{"compound": "wurtzite CdS", "space_group": "P63mc", "system": "at 1.5 GPa", "method": "PET-OMAD-S (machine-learned potential)", "lowest q = 0 optical phonon frequency ν_opt (minus sign if imaginary) [1/cm]": 37.10, "average linear thermal expansion coefficient at 300 K [×10⁻⁶ K⁻¹]": 2.011, "average Grüneisen parameter at 300 K": 0.254, "constant-pressure heat capacity at 300 K [J/(mol K)]": 46.12, "entropy at 298.15 K [J/(mol K)]": 72.70, "experimental value": "CdS (P63mc) at ambient pressure: heat capacity 48.7 J/(mol K) (298 K), standard entropy 72.2 J/(mol K) (298.15 K, evaluated table of thermochemical data); CdS (hexagonal, P63mc) at ambient pressure: linear thermal expansion coefficient 4 10⁻⁶/K (300 K); CdS (wurtzite, P63mc) at ambient pressure: Grüneisen parameter -0.8 (low-temperature limit, from thermal expansion)"}
{"compound": "Ca2PI", "space_group": "#166", "method": "GGA-PBEsol", "lowest q = 0 optical phonon frequency ν_opt (minus sign if imaginary) [1/cm]": 70.63, "average linear thermal expansion coefficient at 300 K [×10⁻⁶ K⁻¹]": 18.27, "linear thermal expansion coefficient perpendicular to the c axis at 300 K [×10⁻⁶ K⁻¹]": 15.76, "c-axis coefficient of thermal expansion (CTE) at 300 K [×10⁻⁶ K⁻¹]": 23.29, "average Grüneisen parameter at 300 K": 1.461, "constant-pressure heat capacity at 300 K [J/(mol K)]": 96.48}
{"compound": "PtCu", "space_group": "#187", "method": "GGA-PBEsol", "lowest q = 0 optical phonon frequency ν_opt (minus sign if imaginary) [1/cm]": 94.44, "average linear thermal expansion coefficient at 300 K [×10⁻⁶ K⁻¹]": 10.40, "linear thermal expansion coefficient perpendicular to the c axis at 300 K [×10⁻⁶ K⁻¹]": 8.794, "c-axis coefficient of thermal expansion (CTE) at 300 K [×10⁻⁶ K⁻¹]": 13.62, "average Grüneisen parameter at 300 K": 2.359, "constant-pressure heat capacity at 300 K [J/(mol K)]": 49.52}
{"compound": "Ge3C", "space_group": "#115", "method": "PET-OMAD-S (machine-learned potential)", "lowest q = 0 optical phonon frequency ν_opt (minus sign if imaginary) [1/cm]": 118.4, "average linear thermal expansion coefficient at 300 K [×10⁻⁶ K⁻¹]": 7.886, "average Grüneisen parameter at 300 K": 1.183, "constant-pressure heat capacity at 300 K [J/(mol K)]": 84.16, "entropy at 298.15 K [J/(mol K)]": 96.68}
{"compound": "zircon-type YAsO4", "space_group": "I41/amd", "method": "GGA-PBEsol", "lowest q = 0 optical phonon frequency ν_opt (minus sign if imaginary) [1/cm]": 85.03, "average linear thermal expansion coefficient at 300 K [×10⁻⁶ K⁻¹]": 3.917, "average Grüneisen parameter at 300 K": 0.665, "constant-pressure heat capacity at 300 K [J/(mol K)]": 111.66, "entropy at 298.15 K [J/(mol K)]": 114.84, "experimental value": "heat capacity 120.75 J/(mol K) (single crystal, 298.15 K)"}
{"compound": "AlCu2Sc", "space_group": "#225", "method": "PET-OMAD-S (machine-learned potential)", "lowest q = 0 optical phonon frequency ν_opt (minus sign if imaginary) [1/cm]": 116.4, "average linear thermal expansion coefficient at 300 K [×10⁻⁶ K⁻¹]": 15.58, "average Grüneisen parameter at 300 K": 1.868, "constant-pressure heat capacity at 300 K [J/(mol K)]": 95.28, "entropy at 298.15 K [J/(mol K)]": 129.20}
{"compound": "BiNaSe2", "space_group": "#166", "method": "PET-OMAD-S (machine-learned potential)", "lowest q = 0 optical phonon frequency ν_opt (minus sign if imaginary) [1/cm]": 78.04, "average linear thermal expansion coefficient at 300 K [×10⁻⁶ K⁻¹]": 24.39, "average Grüneisen parameter at 300 K": 1.722, "constant-pressure heat capacity at 300 K [J/(mol K)]": 101.00, "entropy at 298.15 K [J/(mol K)]": 175.32}
{"compound": "PbPd3", "space_group": "#221", "method": "DFT-LDA", "lowest q = 0 optical phonon frequency ν_opt (minus sign if imaginary) [1/cm]": 97.62, "average linear thermal expansion coefficient at 300 K [×10⁻⁶ K⁻¹]": 12.03, "average Grüneisen parameter at 300 K": 2.546, "constant-pressure heat capacity at 300 K [J/(mol K)]": 99.96, "entropy at 298.15 K [J/(mol K)]": 160.96}
{"compound": "wurtzite BeO", "space_group": "#186", "method": "GGA-PBEsol", "lowest q = 0 optical phonon frequency ν_opt (minus sign if imaginary) [1/cm]": 323.7, "average linear thermal expansion coefficient at 300 K [×10⁻⁶ K⁻¹]": 4.341, "linear thermal expansion coefficient perpendicular to the c axis at 300 K [×10⁻⁶ K⁻¹]": 4.518, "c-axis coefficient of thermal expansion (CTE) at 300 K [×10⁻⁶ K⁻¹]": 3.987, "average Grüneisen parameter at 300 K": 0.910, "constant-pressure heat capacity at 300 K [J/(mol K)]": 25.88, "experimental value": "linear thermal expansion coefficient 8.9 10⁻⁶/K (ceramic, 298 to 1273 K, nominally 99.5% pure), linear thermal expansion coefficient 8.5 10⁻⁶/K (hexagonal, single crystal, in the basal plane, 293 to 1073 K), linear thermal expansion coefficient 6.3 10⁻⁶/K (along c, 301 to 525 K), Grüneisen parameter 1.19 (298 K), heat capacity 25.76 J/(mol K) (300 K)"}
{"compound": "CaRh2P2", "space_group": "I4/mmm", "method": "PET-OMAD-S (machine-learned potential)", "lowest q = 0 optical phonon frequency ν_opt (minus sign if imaginary) [1/cm]": 110.5, "average linear thermal expansion coefficient at 300 K [×10⁻⁶ K⁻¹]": 11.63, "average Grüneisen parameter at 300 K": 1.992, "constant-pressure heat capacity at 300 K [J/(mol K)]": 115.10, "entropy at 298.15 K [J/(mol K)]": 136.10}
{"compound": "InLiSi", "space_group": "#216", "method": "PET-OMAD-S (machine-learned potential)", "lowest q = 0 optical phonon frequency ν_opt (minus sign if imaginary) [1/cm]": 242.8, "average linear thermal expansion coefficient at 300 K [×10⁻⁶ K⁻¹]": 17.69, "average Grüneisen parameter at 300 K": 1.437, "constant-pressure heat capacity at 300 K [J/(mol K)]": 69.39, "entropy at 298.15 K [J/(mol K)]": 88.77}
{"compound": "4H hexagonal Ag", "method": "GGA-PBEsol", "lowest q = 0 optical phonon frequency ν_opt (minus sign if imaginary) [1/cm]": 50.65, "average linear thermal expansion coefficient at 300 K [×10⁻⁶ K⁻¹]": 16.55, "linear thermal expansion coefficient perpendicular to the c axis at 300 K [×10⁻⁶ K⁻¹]": 14.53, "c-axis coefficient of thermal expansion (CTE) at 300 K [×10⁻⁶ K⁻¹]": 20.61, "average Grüneisen parameter at 300 K": 2.461, "constant-pressure heat capacity at 300 K [J/(mol K)]": 25.34, "experimental value": "Ag (Fm-3m): linear thermal expansion coefficient 19.3 10⁻⁶/K (273 to 373 K), linear thermal expansion coefficient 19.6 10⁻⁶/K (cold worked), Grüneisen parameter 2.47 (at normal volume (V/V0 = 1)), heat capacity 25.9 J/(mol K) (average value); Ag (fcc, Fm-3m): linear thermal expansion coefficient 18.9 10⁻⁶/K"}
{"compound": "NbAs2", "space_group": "#12", "method": "PET-OMAD-S (machine-learned potential)", "lowest q = 0 optical phonon frequency ν_opt (minus sign if imaginary) [1/cm]": 131.1, "average linear thermal expansion coefficient at 300 K [×10⁻⁶ K⁻¹]": 8.157, "average Grüneisen parameter at 300 K": 1.371, "constant-pressure heat capacity at 300 K [J/(mol K)]": 70.59, "entropy at 298.15 K [J/(mol K)]": 90.78}
{"compound": "CaCsH3", "space_group": "#221", "method": "GGA-PBE", "lowest q = 0 optical phonon frequency ν_opt (minus sign if imaginary) [1/cm]": 110.0, "average linear thermal expansion coefficient at 300 K [×10⁻⁶ K⁻¹]": 18.81, "average Grüneisen parameter at 300 K": 0.946, "constant-pressure heat capacity at 300 K [J/(mol K)]": 84.55, "entropy at 298.15 K [J/(mol K)]": 108.75}
{"compound": "Bi2O2S", "space_group": "#164", "method": "GGA-PBEsol", "lowest q = 0 optical phonon frequency ν_opt (minus sign if imaginary) [1/cm]": 70.59, "average linear thermal expansion coefficient at 300 K [×10⁻⁶ K⁻¹]": 16.51, "linear thermal expansion coefficient perpendicular to the c axis at 300 K [×10⁻⁶ K⁻¹]": 16.95, "c-axis coefficient of thermal expansion (CTE) at 300 K [×10⁻⁶ K⁻¹]": 15.63, "average Grüneisen parameter at 300 K": 2.546, "constant-pressure heat capacity at 300 K [J/(mol K)]": 118.05}
{"compound": "B32 GaLi", "method": "GGA-PBEsol", "lowest q = 0 optical phonon frequency ν_opt (minus sign if imaginary) [1/cm]": 173.5, "average linear thermal expansion coefficient at 300 K [×10⁻⁶ K⁻¹]": 26.89, "average Grüneisen parameter at 300 K": 1.512, "constant-pressure heat capacity at 300 K [J/(mol K)]": 46.50, "entropy at 298.15 K [J/(mol K)]": 57.12}
{"compound": "SrAs2O6", "space_group": "P-31m", "method": "GGA-PBEsol", "lowest q = 0 optical phonon frequency ν_opt (minus sign if imaginary) [1/cm]": 127.4, "average linear thermal expansion coefficient at 300 K [×10⁻⁶ K⁻¹]": 6.087, "average Grüneisen parameter at 300 K": 0.869, "constant-pressure heat capacity at 300 K [J/(mol K)]": 161.10, "entropy at 298.15 K [J/(mol K)]": 155.25}
{"compound": "chalcopyrite InAgS2", "method": "GGA-PBEsol", "lowest q = 0 optical phonon frequency ν_opt (minus sign if imaginary) [1/cm]": 31.91, "average linear thermal expansion coefficient at 300 K [×10⁻⁶ K⁻¹]": 2.940, "average Grüneisen parameter at 300 K": 0.346, "constant-pressure heat capacity at 300 K [J/(mol K)]": 92.56, "entropy at 298.15 K [J/(mol K)]": 150.48}
{"compound": "SnAgMg", "space_group": "#216", "method": "PET-OMAD-S (machine-learned potential)", "lowest q = 0 optical phonon frequency ν_opt (minus sign if imaginary) [1/cm]": 138.3, "average linear thermal expansion coefficient at 300 K [×10⁻⁶ K⁻¹]": 14.39, "average Grüneisen parameter at 300 K": 1.449, "constant-pressure heat capacity at 300 K [J/(mol K)]": 73.41, "entropy at 298.15 K [J/(mol K)]": 119.49}
{"compound": "Pd2CaP2", "space_group": "#139", "method": "PET-OMAD-S (machine-learned potential)", "lowest q = 0 optical phonon frequency ν_opt (minus sign if imaginary) [1/cm]": 78.16, "average linear thermal expansion coefficient at 300 K [×10⁻⁶ K⁻¹]": 14.12, "average Grüneisen parameter at 300 K": 2.140, "constant-pressure heat capacity at 300 K [J/(mol K)]": 117.80, "entropy at 298.15 K [J/(mol K)]": 157.60}
{"compound": "SiSn", "space_group": "#44", "method": "PET-OMAD-S (machine-learned potential)", "lowest q = 0 optical phonon frequency ν_opt (minus sign if imaginary) [1/cm]": 62.16, "average linear thermal expansion coefficient at 300 K [×10⁻⁶ K⁻¹]": 4.052, "average Grüneisen parameter at 300 K": 0.489, "constant-pressure heat capacity at 300 K [J/(mol K)]": 45.10, "entropy at 298.15 K [J/(mol K)]": 65.88}
{"compound": "ZnHg2Te3", "space_group": "#156", "method": "GGA-PBEsol", "lowest q = 0 optical phonon frequency ν_opt (minus sign if imaginary) [1/cm]": 20.10, "average linear thermal expansion coefficient at 300 K [×10⁻⁶ K⁻¹]": 5.626, "average Grüneisen parameter at 300 K": 0.591, "constant-pressure heat capacity at 300 K [J/(mol K)]": 146.70, "entropy at 298.15 K [J/(mol K)]": 297.00}
{"compound": "GaAl3N4", "space_group": "#115", "method": "PET-OMAD-S (machine-learned potential)", "lowest q = 0 optical phonon frequency ν_opt (minus sign if imaginary) [1/cm]": 176.8, "average linear thermal expansion coefficient at 300 K [×10⁻⁶ K⁻¹]": 3.447, "average Grüneisen parameter at 300 K": 0.793, "constant-pressure heat capacity at 300 K [J/(mol K)]": 128.72, "entropy at 298.15 K [J/(mol K)]": 96.96}
{"compound": "TiHf2N3", "space_group": "#139", "method": "PET-OMAD-S (machine-learned potential)", "lowest q = 0 optical phonon frequency ν_opt (minus sign if imaginary) [1/cm]": 121.8, "average linear thermal expansion coefficient at 300 K [×10⁻⁶ K⁻¹]": 5.033, "average Grüneisen parameter at 300 K": 1.340, "constant-pressure heat capacity at 300 K [J/(mol K)]": 115.92, "entropy at 298.15 K [J/(mol K)]": 120.42}
{"compound": "SnPdMgAg", "space_group": "#216", "method": "GGA-PBEsol", "lowest q = 0 optical phonon frequency ν_opt (minus sign if imaginary) [1/cm]": 84.30, "average linear thermal expansion coefficient at 300 K [×10⁻⁶ K⁻¹]": 21.06, "average Grüneisen parameter at 300 K": 2.811, "constant-pressure heat capacity at 300 K [J/(mol K)]": 101.92, "entropy at 298.15 K [J/(mol K)]": 171.36}
{"compound": "pyrite-type PdSb2", "method": "GGA-PBEsol", "lowest q = 0 optical phonon frequency ν_opt (minus sign if imaginary) [1/cm]": 61.18, "average linear thermal expansion coefficient at 300 K [×10⁻⁶ K⁻¹]": 9.902, "average Grüneisen parameter at 300 K": 1.714, "constant-pressure heat capacity at 300 K [J/(mol K)]": 73.77, "entropy at 298.15 K [J/(mol K)]": 115.68}
{"compound": "PbFI", "space_group": "P4/nmm", "method": "GGA-PBEsol", "lowest q = 0 optical phonon frequency ν_opt (minus sign if imaginary) [1/cm]": 40.37, "average linear thermal expansion coefficient at 300 K [×10⁻⁶ K⁻¹]": 25.22, "average Grüneisen parameter at 300 K": 0.697, "constant-pressure heat capacity at 300 K [J/(mol K)]": 73.71, "entropy at 298.15 K [J/(mol K)]": 138.63}
{"compound": "GaAl2P3", "space_group": "P3m1", "method": "PET-OMAD-S (machine-learned potential)", "lowest q = 0 optical phonon frequency ν_opt (minus sign if imaginary) [1/cm]": 77.54, "average linear thermal expansion coefficient at 300 K [×10⁻⁶ K⁻¹]": 3.217, "linear thermal expansion coefficient perpendicular to the c axis at 300 K [×10⁻⁶ K⁻¹]": 2.795, "c-axis coefficient of thermal expansion (CTE) at 300 K [×10⁻⁶ K⁻¹]": 4.060, "average Grüneisen parameter at 300 K": 0.455, "constant-pressure heat capacity at 300 K [J/(mol K)]": 126.96}
{"compound": "AlInN2", "space_group": "#166", "method": "PET-OMAD-S (machine-learned potential)", "lowest q = 0 optical phonon frequency ν_opt (minus sign if imaginary) [1/cm]": 189.9, "average linear thermal expansion coefficient at 300 K [×10⁻⁶ K⁻¹]": 12.22, "linear thermal expansion coefficient perpendicular to the c axis at 300 K [×10⁻⁶ K⁻¹]": 11.07, "c-axis coefficient of thermal expansion (CTE) at 300 K [×10⁻⁶ K⁻¹]": 14.51, "average Grüneisen parameter at 300 K": 2.344, "constant-pressure heat capacity at 300 K [J/(mol K)]": 79.28}
{"compound": "Si2N2O", "space_group": "Cmc21", "method": "PET-OMAD-S (machine-learned potential)", "lowest q = 0 optical phonon frequency ν_opt (minus sign if imaginary) [1/cm]": 179.8, "average linear thermal expansion coefficient at 300 K [×10⁻⁶ K⁻¹]": 1.471, "average Grüneisen parameter at 300 K": 0.280, "constant-pressure heat capacity at 300 K [J/(mol K)]": 70.25, "entropy at 298.15 K [J/(mol K)]": 54.80, "experimental value": "linear thermal expansion coefficient 4.3 10⁻⁶/K (ceramic, 298 to 1273 K), standard entropy 44.26 J/(mol K) (sinoite, 298.15 K)"}
{"compound": "Cd2SrGe2", "space_group": "#139", "method": "GGA-PBEsol", "lowest q = 0 optical phonon frequency ν_opt (minus sign if imaginary) [1/cm]": 39.47, "average linear thermal expansion coefficient at 300 K [×10⁻⁶ K⁻¹]": 18.03, "average Grüneisen parameter at 300 K": 1.694, "constant-pressure heat capacity at 300 K [J/(mol K)]": 126.40, "entropy at 298.15 K [J/(mol K)]": 228.05}
{"compound": "antifluorite K2Se", "method": "PET-OMAD-S (machine-learned potential)", "lowest q = 0 optical phonon frequency ν_opt (minus sign if imaginary) [1/cm]": 115.8, "average linear thermal expansion coefficient at 300 K [×10⁻⁶ K⁻¹]": 30.40, "average Grüneisen parameter at 300 K": 1.396, "constant-pressure heat capacity at 300 K [J/(mol K)]": 76.14, "entropy at 298.15 K [J/(mol K)]": 135.90}